tetragonal Sr₄BiNTe in I4mm
functional: r2SCAN+rVV10
highest phonon frequency: 437 cm-1
highest longitudinal phonon frequency at gamma: 375 cm-1
mean phonon frequency: 133 cm-1
Debye temperature of the mean phonon frequency: 256 K
widest phonon gap: 73 cm-1
zero point energy: 24.8 meV/atom

trigonal CaGeWO₆ in P-31c
functional: r²SCAN
highest phonon frequency: 812 cm-1
mean phonon frequency: 388 cm-1
Debye temperature of the mean phonon frequency: 743 K
widest phonon gap: 50 cm-1
zero point energy: 72.1 meV/atom
isochoric specific heat at 298 K: 0.419 J/(g K)

GeB3 in Imma
functional: r²SCAN
highest phonon frequency: 1051 cm-1
highest longitudinal phonon frequency at gamma: 1050 cm-1
mean phonon frequency: 575 cm-1
Debye temperature of the mean phonon frequency: 1103 K
widest phonon gap: 36 cm-1
zero point energy: 106.9 meV/atom

hexagonal molybdenum dinitride (MoN₂) in P-6m2
functional: r²SCAN
highest phonon frequency: 1084 cm-1
mean phonon frequency: 543 cm-1
Debye temperature of the mean phonon frequency: 1041 K
widest phonon gap: 204 cm-1
zero point energy: 100.9 meV/atom
isochoric specific heat at 298 K: 0.357 J/(g K)

cubic V₃Te in Pm-3n
functional: r²SCAN
highest phonon frequency: 300 cm-1
mean phonon frequency: 220 cm-1
Debye temperature of the mean phonon frequency: 422 K
widest phonon gap: 17 cm-1
zero point energy: 40.9 meV/atom
isochoric specific heat at 298 K: 0.322 J/(g K)

CH4LiN3 in P21/c
functional: r2SCAN+rVV10
highest phonon frequency: 3472 cm-1
highest longitudinal phonon frequency at gamma: 3472 cm-1
mean phonon frequency: 1130 cm-1
Debye temperature of the mean phonon frequency: 2167 K
widest phonon gap: 1450 cm-1
zero point energy: 210.1 meV/atom

Ca2AgRuO6 in R3
functional: r²SCAN
remark: may be too low, without LO-TO splitting
highest phonon frequency: 629 cm-1

YZnPO in R-3m
functional: r²SCAN
highest phonon frequency: 578 cm-1
highest longitudinal phonon frequency at gamma: 578 cm-1
mean phonon frequency: 248 cm-1
Debye temperature of the mean phonon frequency: 476 K
widest phonon gap: 28 cm-1
zero point energy: 46.1 meV/atom

monoclinic CeH₂CP₂O₆ in C2/m
functional: r2SCAN+U
highest phonon frequency: 3081 cm-1
highest longitudinal phonon frequency at gamma: 3081 cm-1
mean phonon frequency: 688 cm-1
Debye temperature of the mean phonon frequency: 1319 K
widest phonon gap: 1610 cm-1
zero point energy: 127.9 meV/atom

orthorhombic Pd₉Si₂ in Pnma
functional: r²SCAN
highest phonon frequency: 395 cm-1
mean phonon frequency: 162 cm-1
Debye temperature of the mean phonon frequency: 311 K
widest phonon gap: 33 cm-1
zero point energy: 30.2 meV/atom
isochoric specific heat at 298 K: 0.255 J/(g K)

Mg₇Si₂O₈(OH)₆ phase A
functional: r²SCAN
highest phonon frequency: 3660 cm-1
highest longitudinal phonon frequency at gamma: 3660 cm-1
mean phonon frequency: 702 cm-1
Debye temperature of the mean phonon frequency: 1347 K
widest phonon gap: 2467 cm-1
zero point energy: 130.6 meV/atom

PrPO4 in P21/c
functional: r²SCAN
highest phonon frequency: 1172 cm-1
highest longitudinal phonon frequency at gamma: 1172 cm-1
mean phonon frequency: 467 cm-1
Debye temperature of the mean phonon frequency: 897 K
widest phonon gap: 302 cm-1
zero point energy: 86.9 meV/atom

triclinic BaCoRhO₆ in P1
functional: r2SCAN+U
remark: may be too low, without LO-TO splitting
highest phonon frequency: 681 cm-1

orthorhombic CsNdCdTe₃ in Cmcm
functional: r2SCAN+rVV10
highest phonon frequency: 168 cm-1
highest longitudinal phonon frequency at gamma: 168 cm-1
mean phonon frequency: 88 cm-1
Debye temperature of the mean phonon frequency: 168 K
widest phonon gap: 0 cm-1
zero point energy: 16.3 meV/atom

KV5S8 in Cm
functional: r²SCAN
remark: may be too low, without LO-TO splitting
highest phonon frequency: 411 cm-1

cubic Lu₃Au₃Sb₄ in I-43d
functional: r²SCAN
highest phonon frequency: 181 cm-1
mean phonon frequency: 101 cm-1
Debye temperature of the mean phonon frequency: 193 K
widest phonon gap: 0 cm-1
zero point energy: 18.7 meV/atom
isochoric specific heat at 298 K: 0.152 J/(g K)

hexagonal YMg₂Cu₉ in P6₃/mmc
functional: r²SCAN
highest phonon frequency: 300 cm-1
mean phonon frequency: 166 cm-1
Debye temperature of the mean phonon frequency: 318 K
widest phonon gap: 0 cm-1
zero point energy: 30.9 meV/atom
isochoric specific heat at 298 K: 0.398 J/(g K)
experiment: Debye temperature 320 K (calorimetric, linear fit of C/T against T^2 below 9 K)

monoclinic Ba₆Te₃SeS₂ in C2/m
functional: r2SCAN+rVV10
highest phonon frequency: 207 cm-1
highest longitudinal phonon frequency at gamma: 207 cm-1
mean phonon frequency: 100 cm-1
Debye temperature of the mean phonon frequency: 191 K
widest phonon gap: 0 cm-1
zero point energy: 18.5 meV/atom

monoclinic Ni(NO₃)₂·2H₂O in P2₁/c
functional: r2SCAN+U+rVV10
highest phonon frequency: 3692 cm-1
highest longitudinal phonon frequency at gamma: 3692 cm-1
mean phonon frequency: 849 cm-1
Debye temperature of the mean phonon frequency: 1629 K
widest phonon gap: 1902 cm-1
zero point energy: 157.9 meV/atom

Bi4VTe7 in P-3m1
functional: r2SCAN+rVV10
highest phonon frequency: 186 cm-1
highest longitudinal phonon frequency at gamma: 179 cm-1
mean phonon frequency: 91 cm-1
Debye temperature of the mean phonon frequency: 175 K
widest phonon gap: 9 cm-1
zero point energy: 16.9 meV/atom

ZnAs in P-1
functional: r²SCAN
remark: may be too low, without LO-TO splitting
highest phonon frequency: 257 cm-1

YPdAs in Pnma
functional: r²SCAN
remark: may be too low, without LO-TO splitting
highest phonon frequency: 228 cm-1

trigonal Ba₃CoSb₂O₉ in P-3m1
functional: r2SCAN+U
remark: may be too low, without LO-TO splitting
highest phonon frequency: 734 cm-1

orthorhombic CaV₃O₇ in Pnma
functional: r2SCAN+U
highest phonon frequency: 1072 cm-1
highest longitudinal phonon frequency at gamma: 1069 cm-1
mean phonon frequency: 402 cm-1
Debye temperature of the mean phonon frequency: 771 K
widest phonon gap: 231 cm-1
zero point energy: 74.7 meV/atom